Simulation summary

Compound & Space group & Case & Method & Remark & Result & experiment \\
\hline
fluorite-type LaH2 & Fm-3m & - & HSE06 hybrid DFT & - & computed band gap 0.00 eV & band gap 0 eV (metallic, no gap) \\
Au2Ag3In2 & C2/m & Cu substituting for Ag (next to 5 Ag, 4 Au and 3 In), 1 in 12 & HISS & - & mean density of states in a window of roughly ±0.4 eV centred on E$_{F}$ 0.214 states/eV per atom & - \\
CsAgMoCl$_{6}$ & P312, No. 149 & - & r2SCAN+U+rVV10 & - & μ$_{0M}$ 0.079 T & - \\
gadolinium oxybromide & P4/nmm, No. 129 & temperature: 300 K & r2SCAN+rVV10 & - & intragrain lattice thermal conductivity along a for a grain size of 100 nm 7.4 W/mK; κ$_{L}$ along b in a single 100 nm grain 7.4 W/mK; intragranular κ$_{lat}$ along the c axis (grain size 100 nm) 0.97 W/mK & - \\
MoO(P$_{2}$O$_{7}$) & C2/m, No. 12 & - & r2SCAN+rVV10 & - & formation energy -2.21 eV atom⁻¹ & - \\
Pt2DySi & No. 62 & - & r2SCAN meta-GGA & - & λ$_{e}$-ph 0.48; relative contribution of the three lowest phonon branches to λ 26 %; superconducting transition temperature neglecting 4f magnetic moments 0.64 K; anisotropic-gap critical temperature with the 4f electrons treated as non-magnetic 0.71 K; superconducting transition temperature from the McMillan equation without 4f moments 0.77 K; superconducting T$_{c}$^AD with 4f magnetism ignored 0.79 K & - \\
Sc$_{3}$GaO$_{6}$ & R-3, No. 148 & nitrogen atom occupying an oxygen lattice site (NO), at (0.03, 0.21, 0.4), Wyckoff 18f, defect E$_{form}$ minimized over allowed chemical potentials & r2SCAN with HSE06 band edges & - & defect formation energy at the valence band maximum (q = 0) 3.21 eV; defect formation energy at the valence band maximum (q = -1) 5.44 eV & - \\
LaAu$_{4}$Ga$_{2}$Al & R-3m, No. 166 & - & r2SCAN meta-GGA & - & spectral position of the reflectivity minimum 470 nm; dip reflectance 58 % & - \\
Sc$_{2}$CoGe$_{6}$ & Cmce, No. 64 & (001) face & RPBE & - & energy of carbon adsorption with the revised Perdew–Burke–Ernzerhof (RPBE) functional 3.98 eV; RPBE adsorption energy of CH$_{3}$ 0.57 eV; energy of adsorption of C minus that of CH$_{3}$ using the Hammer–Hansen–Nørskov revised PBE (RPBE) functional 3.41 eV & - \\
MoTc$_{4}$Si$_{3}$ & C2/m, No. 12 & (001) face & r2SCAN meta-GGA & - & specific surface energy 2.30 J/m2 & - \\
α-quartz SiO2 & P3221 & C on O's site next to N on O's site & HSE06 hybrid DFT & - & E$_{bind}$ for (C$_{\mathrm{O}}$-N$_{\mathrm{O}}$) (q = +1) from C$_{\mathrm{O}}$ (q = +1) + N$_{\mathrm{O}}$ (q = 0) (energy released on pairing) 4.44 eV; E$_{bind}$ for (C$_{\mathrm{O}}$-N$_{\mathrm{O}}$) (q = 0) from C$_{\mathrm{O}}$ (q = 0) + N$_{\mathrm{O}}$ (q = 0) (energy released on pairing) 2.66 eV & - \\
ZnPtF6 & R-3 & - & r2SCAN meta-GGA & - & Zn-site V$_{zz}$ -0.85 ×10²¹ V/m²; EFG asymmetry parameter η at the Zn site 0.00; absolute value of the nuclear quadrupole coupling constant of zinc 2.51 MHz; highest Zn NQR frequency 0.753 MHz; F-site V$_{zz}$ 22.6 ×10²¹ V/m²; EFG asymmetry parameter η at the F site 0.22 & - \\
sodium hexafluorostannate & P4$_{2}$/mnm, No. 136 & temperature: 300 K & r2SCAN meta-GGA & - & median mean free path Λ of thermal energy carriers 11 nm; v$_{median}$ of heat-carrying phonons 2.0 km/s; median phonon scattering time for heat-carrying modes 6.2 ps & - \\
Hf4ZnGaC2 & P-6m2 & - & r2SCAN meta-GGA & - & mean net atomic charge of Hf from Bader analysis 1.66 e; mean net atomic charge of Zn from Bader analysis -1.04 e; mean net atomic charge of Ga from Bader analysis -1.09 e; mean net atomic charge of C from Bader analysis -2.26 e & - \\
CaMgZn$_{17}$ & R3m, No. 160 & - & r2SCAN meta-GGA & - & unscreened Drude plasma energy 5.15 eV; minimum principal-axis bare plasma energy ħω_p,min 5.07 eV; ħω of the lowest plasmon 11.91 eV; Q$_{LSP}$ (−ε′/ε″) at 633 nm 0.55; opaque-surface solar absorptance α$_{sol}$ 23 %; fraction of daylight transmitted by a 10-nm-thick film 11 % & - \\
Rh$_{2}$MnGe & P4/mmm, No. 123 & - & r2SCAN meta-GGA & - & abs. cross section per particle volume (small sphere in water, 400–700 nm) 12 μm²/μm³; abs. cross section per particle volume (small sphere in water, 700–1350 nm) 5.4 μm²/μm³ & - \\
Ni$_{2}$PdF$_{6}$ & P-31m, No. 162 & - & r2SCAN+U & - & K/G 2.84; speed of longitudinal sound waves 5.45 km/s; v$_{t}$ 2.67 km/s; average speed of sound 3.00 km/s; T$_{D}$ 390 K; amorphous limit of the lattice thermal conductivity 1.1 W/mK & - \\
Ni$_{5}$SnTe$_{2}$ & I4/mmm, No. 139 & - & r2SCAN+rVV10 & - & mean net atomic charge of Ni from Bader analysis -0.09 e; mean net atomic charge of Sn from Bader analysis 0.55 e; mean net atomic charge of Te from Bader analysis -0.04 e & - \\
C$_{10}$H$_{10}$Cl$_{4}$MnN$_{2}$ & C2/c, No. 15 & - & r2SCAN+rVV10 & - & volume per atom 11.1 Å^3/atom & volume 11.41 Å³/atom (173 K, diffraction) \\
Nb$_{5}$Ru & P4/mmm, No. 123 & - & r2SCAN+rVV10 & doubtful: it includes the strain energy of another functional's geometry & formation energy -0.14 eV atom⁻¹ & - \\
Sc2InB2N5 & P-1 & - & r2SCAN meta-GGA & - & volume per atom 10.8 Å^3/atom & - \\
AgCd$_{2}$GaTe$_{4}$ & Pmn2$_{1}$, No. 31 & - & MACE-MPA-0 (machine-learned potential) & - & min. optical phonon freq. at Γ (imag. as negative) 29.24 cm⁻¹ & - \\
beryllium diphosphide & I4$_{1}$/amd, No. 141 & (114) face & r2SCAN meta-GGA & - & WF 5.30 eV & - \\
HfZrO4 & Pc & Ta on Hf's site next to interstitial H, an ordered alloy & HSE06 hybrid DFT & - & E(2+/0) - E$_{VBM}$ 3.77 eV; E$_{CBM}$ - E(2+/0) 1.81 eV; E(0/−) - E$_{VBM}$ 4.75 eV; E$_{CBM}$ - E(0/−) 0.83 eV; E(−/2−) - E$_{VBM}$ 4.91 eV; E$_{CBM}$ - E(−/2−) 0.68 eV & - \\
P41212 SiO2(100) on Fm-3m ZrO2(110) & - & - & r2SCAN+rVV10 with HSE06 band edges & - & valence band discontinuity ΔE$_{v}$ (positive if higher in SiO$_{2}$) -0.443 eV; conduction band discontinuity ΔE$_{c}$ (positive if higher in SiO$_{2}$) 2.12 eV & - \\
Ag$_{2}$CoF$_{5}$ & Pbam, No. 55 & - & r2SCAN+U+rVV10 & - & computed width of the forbidden gap in the insulating spin sub-band 2.63 eV & - \\
LiCrS$_{2}$ & P-3m1, No. 164 & temperature: 600 K & r2SCAN meta-GGA & - & median group velocity v$_{g}$ of the heat carriers in the direction of maximum thermal conductivity 3.0 km/s; median lifetime of heat-carrying phonons along the direction of highest thermal conductivity 2.6 ps & - \\
CdGa4As4Se & R3m & - & r2SCAN+rVV10 & - & mass density 5.44 g/cm³; decomposition energy (negative if stable) 23 meV per atom; cohesive energy 3.31 eV atom⁻¹ & - \\
Ti$_{2}$Cr & Cmcm, No. 63 & -1.5% isotropic strain within the (001) plane & DFT (PBEsol) & - & min. optical phonon freq. at Γ (imag. as negative) 114.9 cm⁻¹ & - \\
Ca2Ir2B & Immm & - & r2SCAN meta-GGA & - & Ca-site V$_{zz}$ -5.02 ×10²¹ V/m²; EFG asymmetry parameter η at the Ca site 0.43; absolute value of the nuclear quadrupole coupling constant of calcium 4.95 MHz; highest Ca NQR frequency 1.04 MHz; B-site V$_{zz}$ 2.09 ×10²¹ V/m² & - \\
ordered In$_{0.75}$Al$_{0.25}$P$_{0.5}$As$_{0.5}$ & Cm, No. 8 & - & MACE-MPA-0 (machine-learned potential) & - & volume per atom 26.3 Å^3/atom & - \\
Sr$_{2}$ZnAl$_{3}$ & Cm, No. 8 & (010) face, t$_{film}$ = 9.4 Å & HSE06 hybrid DFT & - & WF 3.39 eV & - \\